Simulation summary

Within PBEsol+DMFT, Al3Fe2 [P-3m1] (with the lattice vectors of Fe2Ga3) is found to have an electronic heat capacity coefficient of 48.965 mJ/(mol K²).

mercuric tungstate (HgWO4) [C2/c] was studied in DFT (r2SCAN), where its CV,m at 50 K equals 32.4 J/(mol K), its CV,m at 100 K equals 61.2 J/(mol K), its CV,m at 200 K equals 94.8 J/(mol K), its CV,m at 298 K equals 114.0 J/(mol K), its CV,m at 600 K equals 137.4 J/(mol K) and its CV,m at 1000 K equals 144.6 J/(mol K).

columbium (Nb) [R-3m] was studied in PBEsol+DMFT, where its electronic heat capacity coefficient equals 3.852 mJ/(mol K²). In the lab, Nb (Im-3m) shows a Sommerfeld coefficient of 7.8 mJ/(mol K²) (normal state, critically selected value, low-temperature calorimetry).

Within PBEsol+DMFT, Ag2F5Pd [C2/m] is found to have an electronic heat capacity coefficient of 31.008 mJ/(mol K²).

B8CaMgNb2 [Immm] was studied in PBEsol+DMFT, where its electronic heat capacity coefficient equals 7.36 mJ/(mol K²).

FeNi2Zn [Cmmm] was studied in DFT (r2SCAN), where its energy above hull (E_hull) equals 53 meV atom⁻¹, its atomization energy per atom equals 3.99 eV atom⁻¹, its DOS at EF equals 0.46 per eV per atom, its unrenormalized Sommerfeld coefficient γ0 equals 4.36 mJ/(mol K²) and its mass density equals 8.59 g/cc.

Within DFT (r2SCAN), lithium hydrogen fluoride (LiHF2) [R-3m] is found to have a CV,m at 50 K of 8.0 J/(mol K), a CV,m at 100 K of 28.4 J/(mol K), a CV,m at 200 K of 52.4 J/(mol K), a CV,m at 298 K of 64.0 J/(mol K), a CV,m at 600 K of 82.4 J/(mol K) and a CV,m at 1000 K of 92.0 J/(mol K). Experiment gives LiHF2 (R-3m) a heat capacity of 70.16 J/(mol K) (298.15 K, National Bureau of Standards evaluation of calorimetric data).

BiLaO3 [R3c] was studied in DFT (r2SCAN), where its lattice vibrational entropy at 50 K equals 19.5 J/(mol K), its lattice vibrational entropy at 100 K equals 49.5 J/(mol K), its lattice vibrational entropy at 200 K equals 103.0 J/(mol K), its lattice vibrational entropy at 298 K equals 143.5 J/(mol K), its lattice vibrational entropy at 600 K equals 224.0 J/(mol K) and its lattice vibrational entropy at 1000 K equals 286.0 J/(mol K).

La3Pd4Ge4 [Immm] (temperature: 1450, phases: both) was studied in DFT (r2SCAN), where its enthalpy of fusion at 1450 K from ab initio molecular dynamics equals 197 kJ/mol, its AIMD relative volume change from crystal to melt at 1450 K equals 5.3 %, its mass density ρ of the liquid phase at 1450 K from first-principles MD equals 7.18 g/cc, its AIMD mean self-diffusion coefficient of the liquid at 1450 K equals 1.7 10⁻⁵ cm²/s, its liquid-phase Fermi-level density of states N(EF) at 1450 K from first-principles MD equals 0.51 per eV and atom and its DFT-MD volume of the crystalline solid at 1450 K equals 22.64 Å³/atom.

PdRuF6 [R-3] was studied in DFT (r2SCAN), where its lattice vibrational entropy at 50 K equals 17.6 J/(mol K), its lattice vibrational entropy at 100 K equals 56.8 J/(mol K), its lattice vibrational entropy at 200 K equals 133.6 J/(mol K), its lattice vibrational entropy at 298 K equals 195.2 J/(mol K), its lattice vibrational entropy at 600 K equals 320.8 J/(mol K) and its lattice vibrational entropy at 1000 K equals 419.2 J/(mol K).

Li2PdSb [F-43m] was studied in DFT (PBEsol), where its wavenumber of the lowest-lying optical phonon at the Brillouin zone centre (negative if imaginary) equals 131.5 cm-1, its orientation-averaged linear thermal expansion coefficient αL(300 K) equals 18.37 ppm/K, its macroscopic Grüneisen parameter at room temperature equals 1.740, its constant-pressure heat capacity (Cp) at room temperature equals 92.96 J/(mol K) and its absolute entropy at 298.15 K equals 122.56 J/(mol K).

In3Pd2Sr4 [C2/m] was studied in DFT (r2SCAN), where its energy above hull (E_hull) equals 79 meV atom⁻¹, its atomization energy per atom equals 3.07 eV atom⁻¹, its DOS at EF equals 0.45 per eV per atom, its unrenormalized Sommerfeld coefficient γ0 equals 9.45 mJ/(mol K²) and its mass density equals 5.46 g/cc.

epsilon-dititanium nitride (Ti2N) [P42/mnm] (-1.5% [001] uniaxial strain) was studied in PBEsol+DMFT, where its electronic heat capacity coefficient equals 4.395 mJ/(mol K²).

Within r²SCAN+rVV10, CsSm2CuSe4 [Cmcm] is found to have a CV,m at 50 K of 91.2 J/(mol K), a CV,m at 100 K of 155.2 J/(mol K), a CV,m at 200 K of 186.4 J/(mol K), a CV,m at 298 K of 193.6 J/(mol K), a CV,m at 600 K of 197.6 J/(mol K) and a CV,m at 1000 K of 199.2 J/(mol K).

a-Hf2Si2N2O5 was studied in r²SCAN+rVV10 (remark: a learned potential made the glass), where its vibrational entropy at room temperature equals 2.02 k_B per atom and its zero point energy EZP equals 87.1 meV atom⁻¹.

Within DFT (r2SCAN), NbNiTi2 [P4/mmm] is found to have an energy above hull (E_hull) of 58 meV atom⁻¹, an atomization energy per atom of 5.27 eV atom⁻¹, a DOS at EF of 1.11 per eV per atom, an unrenormalized Sommerfeld coefficient γ0 of 10.48 mJ/(mol K²) and a mass density of 6.70 g/cc.